We ran SevenNet-l3i5 (machine-learned potential) on Mn₄Fe₂PbGa (P-4m2, no. 115) (remark: not the ground state; doubtful: it relaxed to a cell whose proportions differ from the given one's by over 8%) and found that its elastic constant C44 is 73.60 GPa and its Poisson's ratio (Voigt–Reuss–Hill average) is 0.296.

When amorphous La–Al–O–N (27.7 at.% La, 17.7 at.% Al, 27.9 at.% O and 26.8 at.% N) is calculated with r2SCAN+rVV10 (remark: a learned potential made the glass), the high-frequency dielectric constant is 5.10 and the static dielectric constant ε_0 is 24.4.

When La₃AsTe₂ (C2/m, no. 12) is calculated with r2SCAN+rVV10, the D(E_F) with spin-orbit interaction is 0.48 per eV per atom.

We ran r2SCAN+rVV10 on CrS₂ (P-3m1, no. 164) and found that its energy cost of exfoliation per unit area (ΔE_exf) is 31.26 meV/Å^2.

When HfO₂ (P4₂/nmc, no. 137) (for T = 300 K) is calculated with r2SCAN, the median phonon MFP for thermal transport is 1.5 nm, the median velocity of the phonons responsible for heat conduction is 3.9 km s⁻¹ and the median relaxation time of heat-carrying phonons is 0.36 ps.

We ran r2SCAN on Na₅CoO₂S (P4/mmm, no. 123) and found that its magnetic moment per atom is 0.0 μ_B/atom.

When RbCl (Pm-3m, no. 221) is calculated with r2SCAN+rVV10, the average volume per atom is 29 A^3/atom. In experiments on RbCl (Fm-3m), the volume is 35.63 Å³/atom (diffraction).

We ran r2SCAN on Ti₂Te₃ (R-3, no. 148) (-1.5% (10-10) biaxial strain) and found that its average volume per atom is 25 A^3/atom.

When Gd₃ScO₆ (Cmc2₁, no. 36) is calculated with r2SCAN, the one-dimensional rms displacement of Gd atoms at 298 K is 0.068 Å, the one-dimensional rms displacement of Sc atoms at 298 K is 0.070 Å and the one-dimensional rms displacement of O atoms at 298 K is 0.083 Å.

When ordered AuGa₀.₅Al₀.₅ (P2₁/c, no. 14) is calculated with r2SCAN, the nearest-neighbour Au–Al distance is 2.55 Å and the nearest-neighbour Au–Ga distance is 2.55 Å.

When CaBi₂B₄O₁₀ (P-1, no. 2) is calculated with r2SCAN shifted to the HSE06 gap, the long-wavelength index of refraction is 1.91, the high-frequency dielectric constant is 3.63, the real refractive index (589 nm) is 1.94, the long-wavelength birefringence is 0.061, the birefringence (λ = 589 nm) is 0.065 and the ν_d is 33.

We ran r2SCAN+rVV10 with HSE06 band edges on the point defect Li_{Cd} in CdGaSbS (R3m, no. 160) and found that its charge-state transition level (0/-) referenced to the VBM is 0.03 eV and its charge-state transition level (0/-) under the CBM is 0.88 eV.